Simulation summary

crystal	space group	system	theory	remark	result	observed
monoclinic Cu₂Al₂Te₃S	C2	hole-type charge carriers	r2SCAN + SOC	-	Seebeck coefficient S at T = 600 K and doping concentration 1e+18 cm⁻³ 561 μV K⁻¹; Seebeck coefficient S at T = 600 K and doping concentration 1e+19 cm⁻³ 367 μV K⁻¹; Seebeck coefficient S at T = 600 K and doping concentration 1e+20 cm⁻³ 202 μV K⁻¹; Seebeck coefficient S at T = 600 K and doping concentration 1e+21 cm⁻³ 112 μV K⁻¹	-
monoclinic sodium copper trifluoride	P2₁/c	-	HSE06	-	electronic contribution to the dielectric constant 2.22; refraction index 1.49; birefringence magnitude 0.029; reflectivity below the band gap 0.039; optical polarizability 4.02 Å³ per formula unit	-
Zr5Ru	C2/m	-	r2SCAN	-	modulus of rigidity 48.9 GPa; elastic modulus (E) 127 GPa; Poisson's ratio ν 0.29; calculated density 7.27 g/cc; incompressibility K 102 GPa; universal anisotropic index 0.33	-
tetragonal CuMnTaO₆	P4₂nm	-	r2SCAN+U	-	nearest-neighbour bond length d(Mn–O) 1.88 Å; nearest-neighbour bond length d(Ta–O) 1.95 Å; nearest-neighbour bond length d(Cu–O) 1.97 Å	-
orthorhombic HfP₂Se₆	Fdd2	-	r2SCAN+rVV10 shifted to the HSE06 gap	-	refractive index in the long-wavelength limit 2.55; electronic contribution to the dielectric constant 6.49; RI at 589 nm 2.81; long-wavelength Δn 0.269; birefringence at a wavelength of 589 nm 0.385; direct absorption onset at α = 1 μm⁻¹ 2.65 eV	-
Cs4Rb3NaH8	R-3m	-	r2SCAN+rVV10	-	m*_DOS (electrons) 0.48 m0; NC (300 K) 8.4e+18 per cm³; CB1–CB2 separation 0.32 eV; mh* 0.87 m0; valence-band density-of-states effective mass 0.82 m0; effective density of states in the valence band at 300 K 1.9e+19 per cm³	-
tetragonal Ca₅AgAu₂	I4/mcm	-	r2SCAN	-	Fermi-level density of states g(EF) in the presence of SOC 0.60 per eV per atom	-
triclinic Sr(OH)I·4H₂O	P1̄	-	r2SCAN+rVV10 shifted to the HSE06 gap	-	principal refractive index at 589 nm (44° from a) 1.69; n(589 nm, E nearly ⊥ ac) 1.69; refractive index (589 nm, 41° from c) 1.71	-
triclinic Cs₂Cu(SeO₄)₂	P1̄	-	r2SCAN+U	-	energy above hull (E_hull) 0.0 meV/atom; calculated density 3.72 g/cc	-
monoclinic RhAu₂Sn₄	C2/m	-	r2SCAN	-	principal component of the electric field gradient at the rhodium site 3.98 ×10²¹ V/m²; asymmetry parameter of the electric field gradient at Rh 0.92	-
Zr2Au2N	R-3m	-	r2SCAN	-	magnetization M 0.00 Bohr magnetons per atom	-
tetragonal MgHfPt	P4/nmm	-	r2SCAN	-	principal component of the electric field gradient at the magnesium site -1.17 ×10²¹ V/m²; asymmetry parameter of the electric field gradient at Mg 0.00; absolute value of eQV_zz/h at the magnesium nucleus 5.64 MHz; highest Mg NQR frequency 1.69 MHz; asymmetry parameter of the electric field gradient at Hf 0.00	-
orthorhombic Ti₆PtZn₅	Cmmm	-	r2SCAN	-	Ti-3d N(EF) per eV per Ti atom 0.86; Pt-5d N(EF) per eV per Pt atom 0.24; Zn-3d N(EF) per eV per Zn atom 0.016	-
trigonal Ta₇Nb₂	P3̄m1	-	r2SCAN	-	400–700 nm absorption cross section per volume of a sphere in water in the small-particle limit 18 μm²/μm³; 700–1350 nm absorption cross section per volume of a sphere in water in the small-particle limit 3.7 μm²/μm³	-
monoclinic Rh₂GeSb	P2₁/m	-	r2SCAN	-	principal component of the electric field gradient at the germanium site 6.64 ×10²¹ V/m²; asymmetry parameter of the electric field gradient at Ge 0.90; absolute value of eQV_zz/h at the germanium nucleus 31.5 MHz; highest Ge NQR frequency 4.88 MHz; principal component of the electric field gradient at the antimony site -12.7 ×10²¹ V/m²; asymmetry parameter of the electric field gradient at Sb 0.98	-
tetragonal Sc₂MoSi₅	I4mm	-	r2SCAN	-	formation energy from the elements -0.22 eV/atom	-
monoclinic Tl₂Se₅(1 1 0) slab	C2/m	12.3 Å thin film	r2SCAN	doubtful: this method may have relaxed the cell to another structure than the given one	surface IP 4.43 eV	-
orthorhombic BeCu₂SnSe₄	Fmm2	-	PET-OMat-S (machine-learned potential)	-	total energy with respect to the I4̄-ordered phase 7.834 meV/atom	-
monoclinic Ni₃Ge₄(0 0 1) slab	C2/m	14.0 Å thin film	HSE06	-	calculated energy gap 0.00 eV	-
trigonal Cu₂Co₃O₅	P3̄m1	-	r2SCAN+U	-	highest magnetic moment on any atom 2.32 μ_B; μ_0M_s 0.00 T; magnetic energy difference ΔE = E_other − EFM (lowest-energy other order) -123 meV per magnetic atom	-
trigonal Mg₃WO₂(OH)₂S₂	P3m1	-	r2SCAN+rVV10	-	calculated density 4.75 g/cc; energy above the convex hull of competing phases 38 meV/atom; cohesive energy Ec 5.00 eV/atom	-
monoclinic Ac₂CoCuO₆	C2/m	neutral copper vacancy, 40-atom supercell, referenced to the pure elements	r2SCAN	doubtful: the cell isn't fully relaxed	defect formation enthalpy ΔHf 1.92 eV	-
tetragonal Cs₂BaP₄O₁₂	I4̄	-	r2SCAN	-	mean Bader basin volume V_Bader of Cs 34.6 Å3; mean Bader basin volume V_Bader of Ba 24.1 Å3; mean Bader basin volume V_Bader of P 3.0 Å3; mean Bader basin volume V_Bader of O 17.4 Å3	-
tetragonal YPt₄Zn₈	I4/mmm	-	r2SCAN	-	Y-4d N(EF) per eV per Y atom 1.20; Pt-5d N(EF) per eV per Pt atom 0.21; Zn-3d N(EF) per eV per Zn atom 0.011	-
β-dicalcium silicate	-	-	r2SCAN	-	formation energy from the elements -3.31 eV/atom	formation enthalpy = -2308 kJ/mol (powder, 298 K, high-temperature oxide melt solution calorimetry)
film of hexagonal MgMoN₂(101̄2) on cubic Ge(110), coincidence cell 2	-	-	r2SCAN+rVV10	-	work of separation W_sep 1.56 J/m^2; minimum atom–atom distance between film and substrate 1.84 Å; dipole potential step across the interface -0.244 eV	-
orthorhombic AgSbS	Pnma	-	PET-OMat-S (machine-learned potential)	-	wavenumber of the lowest-lying optical phonon at the Brillouin zone centre (negative if imaginary) 16.77 cm⁻¹	-
monoclinic Sc₂AlIn₃Se₆	Cm	-	optB86b-vdW	doubtful: it includes the strain energy of another functional's geometry	formation energy from the elements -1.01 eV/atom	-
orthorhombic Li₃Sr₂NbN₄	Pnnm	-	r2SCAN	-	m*_DOS (electrons) 1.4 m0; NC (300 K) 4e+19 per cm³; CB1–CB2 separation 0.00 eV; mh* 2.0 m0; valence-band density-of-states effective mass 3.8 m0; effective density of states in the valence band at 300 K 1.9e+20 per cm³	-
tetragonal Zr₂MnGa	P4/mmm	-	r2SCAN	-	optical reflectivity R at 450 nm 48 %; optical reflectivity R at 550 nm 54 %; optical reflectivity R at 633 nm 58 %; optical reflectivity R at 650 nm 59 %	-
orthorhombic Ba₈IrAu₃	C222	-	r2SCAN	-	bulk resistivity times mean free path along the axis where the product is largest 64.6 ×10⁻¹⁶ Ω m²	-
tetragonal Y₂Pt₄SnGe₃	P4̄m2	-	r2SCAN	-	principal component of the electric field gradient at the yttrium site 3.35 ×10²¹ V/m²; asymmetry parameter of the electric field gradient at Y 0.22; principal component of the electric field gradient at the tin site -11.9 ×10²¹ V/m²; asymmetry parameter of the electric field gradient at Sn 0.00	-